We ran MACE-MPA-0 (machine-learned potential) on TaWMo2 (P2/m) (remark: without LO-TO splitting) and found that its highest Γ-point phonon frequency is 225 cm^-1. When epsilon-cobalt monosilicide is calculated with r²SCAN, the modulus of rigidity (G) is 132.5 GPa and the Young's modulus E is 337 GPa. We ran GGA-PBEsol on rock-salt barium selenide ((001)-plane biaxial strain: -0.75%) and found that its modulus of rigidity (Hill average) is 23.64 GPa, its Young's modulus (Voigt–Reuss–Hill average) is 59.86 GPa, its elastic strain energy is 1.556 meV atom⁻¹, its mean biaxial stress (tension positive) is -0.828 GPa and its ν (Hill average) is 0.266. When cubic diamond (carbon) is calculated with GGA-PBEsol, the ν (Hill average) is 0.080, the aggregate compressional wave velocity V_P is 18.03 km s⁻¹, the polycrystalline transverse sound velocity is 12.19 km s⁻¹ and the Debye temperature from elastic wave velocities is 2226 K. Measurements on it find a Poisson's ratio of 0.069 (isotropic average of measured elastic constants), a longitudinal speed of sound of 18000 m/s (diamond, average value), a transverse speed of sound of 12300 m/s (diamond) and a Debye temperature of 1860 K (diamond, 3-layer polytype, calorimetric, fitted where Cm = half of 3R).